PbTiO3 (I4/m, Z = 8, 293 K, synchrotron powder diffraction) | experimental | unit cell volume 586 Å³
MnAsRh (P-62m, 9 atoms per cell, diffraction) | experimental | unit cell volume 135.1 Å³
ErFe2B2 (I4/mmm, Z = 2) | experimental | unit cell volume 116 Å³
ZrGeTe (P4/nmm, 6 atoms per cell, diffraction) | experimental | unit cell volume 126.2 Å³
LaSi2 (α-ThSi2 type, I41/amd, Z = 4) | experimental | unit cell volume 252 Å³
Y4CdPt (F-43m, Z = 16, Guinier powder X-ray diffraction) | experimental | unit cell volume 2557 Å³
NdNi2Ge2 (CeAl2Ga2 type, I4/mmm, 10 atoms per cell) | experimental | unit cell volume 166.7 Å³
LiGa2Ir (Fm-3m, 16 atoms per cell, diffraction) | experimental | unit cell volume 216.4 Å³
Fe2Te2H6SO13 (Pna21, Z = 4, diffraction) | experimental | unit cell volume 1089 Å³
ZnGa2Te4 (I-4, 14 atoms per cell, X-ray powder diffraction) | experimental | unit cell volume 417 Å³
InN (wurtzite, P63mc, 4 atoms per cell) | experimental | unit cell volume 61.82 Å³
Tl (Im-3m, 2 atoms per cell, diffraction) | experimental | unit cell volume 58.5 Å³
MnRh2O4 (Fd-3m, 56 atoms per cell, powder, diffraction) | experimental | unit cell volume 638.9 Å³
ZrSiO4 (I41/amd, 24 atoms per cell, diffraction) | experimental | unit cell volume 262.3 Å³
ZrZn2 (cubic, Fd-3m, Z = 8) | experimental | unit cell volume 406.9 Å³
Eu2Ge (Pnma, Z = 4, diffraction) | experimental | unit cell volume 376.2 Å³